Experimental results

RhSi (P213, 8 atoms per cell) | experimental | volume of the unit cell 102.2 Å³
CaMgSi (Pnma, 12 atoms per cell, 296 K, diffraction) | experimental | volume of the unit cell 275.2 Å³